Simulation summary

compound & symmetry & case & functional & calculated lowest direct bandgap [eV] & experimental value \\
\hline
B1 SrS & - & at 4 GPa & r2SCAN & 3.244 & SrS (NaCl structure, Fm-3m) at ambient pressure: smallest direct gap = 4.83 eV (2 K, at X) \\
K5CsS6 & Amm2 & - & HSE06@PBE & 2.771 & - \\
Hf2ZrS6 & R-3 & two-dimensional crystal, 2 layers & PBE & 1.590 & - \\
rock-salt CaSe & Fm-3m & at 1.5 GPa & GW (G0W0@PBE) & 4.555 & CaSe (Fm-3m) at ambient pressure: smallest direct gap = 4.9 eV \\